First-principles data

| compound | space group | theory | polycrystalline shear modulus G [GPa] | Young's modulus (isotropic average) [GPa] | Poisson's ratio (polycrystalline average) | C11 [GPa] | C12 [GPa] | C13 [GPa] | measured |
|---|---|---|---|---|---|---|---|---|---|
| rutile-type nickel fluoride | - | optB86b-vdW | 35.9 | 97.7 | 0.362 | 133 | 116 | 91.7 | shear modulus = 45.9 GPa, Poisson's ratio = 0.331 (rutile, 300 K, Hill average from single-crystal elastic constants, ultrasonic pulse), C11 = 145 GPa (300 K, ultrasonic pulse superposition), C12 = 110.4 GPa (300 K, ultrasonic pulse superposition), C13 = 90.9 GPa (300 K, ultrasonic pulse superposition) |
| filled skutterudite CeFe4P12 | Im-3 | BEEF-vdW | 131 | 306 | 0.165 | 339 | 59.5 | 59.5 | - |
| rocksalt ytterbium telluride | - | r2SCAN+rVV10 | 32.9 | 79.3 | 0.206 | 121 | 6.8 | 6.8 | - |
| lutetium nickel borocarbide | I4/mmm | AM05 | 79.2 | 211 | 0.330 | 296 | 176 | 148 | C11 = 293.9 GPa (77 K, ultrasonic phase method), C12 = 163.4 GPa (77 K, ultrasonic phase method) |
| sylvanite AgAuTe4 | - | rVV10 | 18.4 | 47.0 | 0.275 | 58.0 | 27.7 | 23.6 | - |
| orthorhombic osmium diboride | Pmmn | DFT (LDA) | 180 | 459 | 0.276 | 588 | 195 | 139 | Young's modulus = 410 GPa |
| rock-salt BaO | Fm-3m | rev-vdW-DF2 | 37.8 | 97.0 | 0.283 | 133 | 45.6 | 45.6 | shear modulus = 36.7 GPa, Poisson's ratio = 0.287 (rock salt, 296 K, adiabatic, Hill average of single-crystal constants, ultrasonic pulse), C11 = 122 GPa (cubic, single crystal, 298 K), C12 = 49 GPa |
| MAX-phase Ti2GeC | - | optB86b-vdW | 111 | 271 | 0.223 | 296 | 81.1 | 103 | - |
| CsCl-type TmZn | - | PBE+D3 | 37.8 | 96.3 | 0.274 | 102 | 55.8 | 55.8 | shear modulus = 38.1 GPa (single crystal, 300 K, Hill average of measured single-crystal elastic constants), Young's modulus = 97 GPa (single crystal, 300 K, Hill average of measured single-crystal elastic constants), Poisson's ratio = 0.27 (single crystal, 300 K, Hill average of measured single-crystal elastic constants), C11 = 103 GPa (300 K), C12 = 55.23 GPa (300 K) |
| GdFe3(BO3)4 | R32 | r2SCAN+U | 58.9 | 159 | 0.353 | 337 | 188 | 111 | - |
| B2 cesium iodide | - | B3LYP | 4.27 | 11.0 | 0.289 | 20.0 | 3.1 | 3.1 | shear modulus = 7.1 GPa (cubic, 293 K, polycrystalline average calculated from single-crystal elastic data), Young's modulus = 18 GPa (cubic, polycrystal, 293 K), Poisson's ratio = 0.255 (CsCl type, 286 K, Hill average from single-crystal constants, ultrasonic pulse), C11 = 24.5 GPa (CsCl type, single crystal, 298 K), C12 = 7.93 GPa (single crystal, 4.2 K) |
| AlO(OH) | Pmn21 | r2SCANh | 150 | 349 | 0.168 | 446 | 74.3 | 107 | shear modulus = 145.2 GPa (single crystal, Brillouin scattering) |
| chalcopyrite AgGaS2 | I-42d | BEEF-vdW | 18.7 | 50.4 | 0.345 | 73.8 | 45.4 | 46.3 | shear modulus = 19 GPa, Young's modulus = 52 GPa, Poisson's ratio = 0.37, C11 = 87.9 GPa (chalcopyrite, Brillouin scattering), C12 = 56 GPa (average of published measurements), C13 = 59.2 GPa (chalcopyrite, Brillouin scattering) |
| fluorite ceria | - | rev-vdW-DF2 | 76.0 | 200 | 0.316 | 339 | 102 | 102 | shear modulus = 82.7 GPa (cubic fluorite, ceramic, ultrasonic shear sound speed and XRD density), Young's modulus = 200 GPa (ceramic, 297 K), Poisson's ratio = 0.311 (cubic), C11 = 403 GPa (fluorite, single crystal, 298 K), C12 = 105 GPa (Brillouin scattering) |
| elpasolite cesium silver bismuth chloride | - | optB86b-vdW | 10.8 | 28.9 | 0.338 | 49.9 | 19.7 | 19.7 | C11 = 42.8 GPa (single crystal, 293 K, Brillouin light scattering), C12 = 21.2 GPa (single crystal, 293 K, Brillouin light scattering) |
| gupeiite (triiron silicide) | - | AM05 | 114 | 293 | 0.283 | 312 | 181 | 181 | shear modulus = 88 GPa (experimental value quoted from Rausch and Kayser), Young's modulus = 228 GPa (experimental value quoted from Rausch and Kayser), C11 = 232 GPa (single crystal, 293 K, ultrasonic), C12 = 156 GPa (single crystal, 293 K, ultrasonic) |